Simulation summary

| formula | symmetry | case | experimental value | method | remark | result |
|---|---|---|---|---|---|---|
| BP:Be ([Be] = 10^19 cm⁻³, growth temperature 1100 °C, anion share 0.35) | - | - | - | HSE (25% exact exchange, 33% in cubic BN) defect energies in mass action | - | log10 of the hole concentration in cm⁻³ 18.73; log10 of the solubility limit in cm⁻³ 18.99; chemical potential excess over saturation 0.00458 eV |
| zinc-blende CdTe | F-43m | +1.5% biaxial strain in the (001) plane | - | PET-OMat-S+D3(BJ) (machine-learned potential) | - | strain energy Es 1.335 meV per atom; ⟨σ∥⟩ (tension positive) 0.472 GPa |
| Ti(SeO3)2 | P-3 | - | - | r2SCAN+rVV10 | - | heat of formation -1.63 eV/atom |
| barium metaborate | C2 | - | BaB2O4 (β, R3c): density = 3.849 g/cm³ | DFT-r2SCAN | - | ρ 3.75 g/cm3; energy above the convex hull of competing phases 15 meV per atom; crystal binding energy relative to isolated atoms 6.56 eV/atom |
| SrMg6Cd2 | P4/mmm | - | - | r2SCAN with the coupling to phonons | - | electronic specific heat coefficient γ calculated with r2SCAN 12.12 mJ/(mol K²) |
| YFeO2 | R-3m | - | - | DFT-r2SCAN | - | maximum on-site magnetic moment 2.67 μB; magnetization 0.00 T |
| BeAl2S4 | I-42m | - | - | r2SCAN+rVV10 | - | ρ 2.39 g/cm3; energy above the convex hull of competing phases -1 meV per atom; crystal binding energy relative to isolated atoms 4.64 eV/atom |
| sodium nickel dioxide | P21/c | double counting: following, kelvin: 600 | - | PBEsol+DMFT at 600 K, paramagnetic | - | DMFT band gap in the paramagnetic phase 0.0 eV; maximum single-axis long-lived local moment of the paramagnetic phase from DMFT 1.0 μB; maximum root-mean-square z component of the instantaneous local moment in DMFT 1.38 μB |
| YFe4Pd2 | P42/mnm | - | - | DFT-r2SCAN | - | heat of formation -0.17 eV/atom |
| LiLuMgN2 | P3m1 | - | - | DFT-r2SCAN | - | volume 11.4 Å3/atom |
| RhCuBe2 | Fm-3m | - | - | DFT-r2SCAN | - | volume 10.0 Å3/atom |
| Si4C | Cm | neutral Si vacancy (site 8 of 8), supercell of 30 atoms | - | DFT-PBEsol | - | density of states N(E) averaged over approximately EF ± 0.4 eV 0.220 states/eV per atom |
| oxovanadium(IV) sulfate | Cc | - | VO(SO4) (α, P4/n): density = 3.36 g/cm³ (powder, X-ray density) | r2SCAN+U | - | ρ 3.20 g/cm3 |
| L12 AuAg3 | Pm-3m | - | - | DFT-PBEsol | - | heat of formation -0.04 eV/atom |
| ScCu2Al | Fm-3m | - | - | DFT-r2SCAN | - | volume 14.6 Å3/atom |
| cubic barium difluoride | Fm-3m | - | formation enthalpy = -287 kcal/mol (fluorite type, 298 K) | r2SCAN0 | - | heat of formation -4.28 eV/atom |
| LiIn | Pm-3m | - | - | PBE+D3(BJ) | - | density of states N(E) averaged over approximately EF ± 0.2 eV 0.287 states/eV per atom; unscreened plasma energy averaged over polarisation directions 8.014 eV; ρ × λ (directional average) 9.878 10⁻¹⁶ Ω m² |
| rock-salt lead monotelluride | - | - | Poisson's ratio = 0.26, longitudinal speed of sound = 2910 m/s (300 K, ultrasonic pulse-echo), transverse speed of sound = 1600 m/s (NaCl type), Debye temperature = 168 K (rocksalt, single crystal, calorimetric, thermal relaxation calorimetry) | DFT-PBEsol | - | Hill-averaged Poisson ratio 0.247; vL (polycrystal) 3.127 km/s; transverse acoustic velocity vT in polycrystalline form 1.811 km/s; elastic Debye temperature θD 185.8 K |
| scheelite strontium tungsten oxide | I41/a | - | - | DFT-PBE | - | orientationally averaged effective hole mass (harmonic average) 2.717 m0 |
| Co2AsO3Cl | Ama2 | - | - | r2SCAN+U | - | calculated minimum direct energy gap 3.30 eV |
| MoAl5 | P6322 | - | - | DFT-r2SCAN | doubtful: it includes the strain energy of another functional's geometry | heat of formation -0.27 eV/atom |
| L12 ScPd3 | Pm-3m | - | volume = 15.63 Å³/atom (diffraction) | rev-vdW-DF2 | - | volume 15.8 Å3/atom |
| ZrPtSi2 | Pmn21 | - | - | MACE-MPA-0 (machine-learned potential) | - | volume 15.7 Å3/atom |
| rock-salt lithium iodide | - | biaxially strained by -0.75% in the (001) plane | - | CHGNet 0.3.0+D3(BJ) (machine-learned potential) | - | strain energy Es 0.497 meV per atom; ⟨σ∥⟩ (tension positive) -0.431 GPa |